DFT results

- AgHg2InS4 [I-42m]: r2SCAN+rVV10 phonon band centre 160 cm^-1, first-moment Debye temperature 307 K, maximum phonon gap 73 cm^-1, zero-point vibrational energy 29.8 meV atom⁻¹, gravimetric heat capacity at constant volume (298 K) 0.247 J g⁻¹ K⁻¹
- CaCuAgSn2 [I-4m2]: DFT (r2SCAN) real part ε_1 of the complex permittivity for 633 nm light 1.6, imaginary part of the relative permittivity at 633 nm 12
- Rh3Ir [I4/mmm], point defect Mn_Rh (site 1 of 2), 1 in 24: hybrid DFT (HSE06) near-Fermi-level density of states (DOS, window half-width ≈ 0.4 eV) 0.792 states/eV per atom, spin polarization around the Fermi energy -1.57 %, largest local spin magnetic moment μ_spin 4.192 μ_B
- Li2UPd5 [I4/mmm]: DFT (r2SCAN) Fermi-level DOS including spin-orbit effects 0.47 per eV per atom
- Pt2LaCaP2 [P-3m1]: the bands' velocities (r2SCAN, with PBEsol's spin-orbit correction) Drude plasma energy at the r2SCAN level, with any correction for the spin-orbit interaction 3.87 eV
- grossite Al4CaO7: DFT (r2SCAN) m_e* 0.44 m₀
- wurtzite-stannite SnZnCu2Se4: r2SCAN0 mean atomic volume 23.1 Å³/atom [experiment: SnZnCu2Se4 (I-42m): volume = 22.93 Å³/atom (diffraction)]
- Ga2ScBr5 [C2/c]: r2SCAN + SOC valence-band spin splitting 0.00 meV, linear-in-k valence-band spin-splitting parameter 0.00 eV Å, conduction-electron spin splitting 0.00 meV, conduction band spin splitting parameter α_c 0.00 eV Å
- Zn2AgLa [Fm-3m]: rSCAN formation energy per atom -0.25 eV/atom
- half-Heusler CoTiSb [F-43m]: DFT (r2SCAN) average self-force constant of Ti 169 N/m, average self-force constant of Co 194 N/m, average self-force constant of Sb 220 N/m
- ScRhPtSn [I-4m2], Fe substituting for Rh, 1 in 8: hybrid DFT (HSE06) near-Fermi-level density of states (DOS, window half-width ≈ 0.4 eV) 0.251 states/eV per atom
- SnGe7Te8 [R3m]: r2SCAN+rVV10 wavenumber of the softest optical phonon 51 cm^-1, wavenumber of the highest vibrational mode at the Brillouin zone center with TO–LO splitting 181 cm^-1
- AlGa3Au4Sr2 [P-4m2]: DFT (r2SCAN) calculated electronic band gap E_g with SOC included 0.00 eV
- Sn2ZrSe4Te2 [P3m1]: rVV10 formation energy per atom -0.51 eV/atom
- Cd2Na3Cl7 [Cmc2_1]: DFT (r2SCAN) principal component of the electric field gradient at the cadmium site -3.12 ×10²¹ V/m², EFG asymmetry parameter η at the Cd site 0.50
- AsN2F5 [Immm]: HSE06+D3 (remark: doubtful: two programs disagree under rev-vdW-DF2) mean NN distance 1.572 Å, lattice parameter b 8.001 Å, lattice constant c 8.551 Å, average of the 6 shortest interatomic distances from the As site 1.760 Å
- TbCo2Ge2 [I4/mmm]: DFT (r2SCAN) reflectance at a wavelength of 450 nm 42 %, reflectance at a wavelength of 550 nm 42 %, reflectance at a wavelength of 633 nm 44 %, reflectance at a wavelength of 650 nm 45 %
- SnZnRhRu [F-43m], (111)-oriented surface, terminated by half a layer of Rh, with Sn beneath: DFT (r2SCAN) WF 4.67 eV
- 1T-HfS2 [P-3m1], Zr on Hf's site, in the growth that favours it most: r2SCAN+rVV10 with HSE06 band edges charge-state 0 formation energy (E_F at the VB maximum) 0.04 eV
- In3BN2As2 [Cm]: DFT (PBEsol) calculated electronic band gap 0.00 eV
- Ba2RhIrSn4 [Amm2]: DFT (r2SCAN) bulk modulus B 62 GPa
- IrCaF6 [R-3]: DFT (r2SCAN) Curie temperature (Tc) 0.92 K, mean-field transition temperature T_MF 1.2 K, paramagnetic Curie–Weiss temperature 1.2 K, magnon band width 1.3 meV, spin-wave stiffness constant D 2.8 meV Å², exchange stiffness parameter 0.01 pJ/m
- AlCr4N3 [P6_3/mmc], on the lattice of Ti4AlN3: hybrid DFT (HSE06) largest local spin magnetic moment μ_spin 3.028 μ_B
- Au3Co2Ti3 [P-62m], at 2 GPa: PBEsol+DMFT calculated electronic band gap 0.00 eV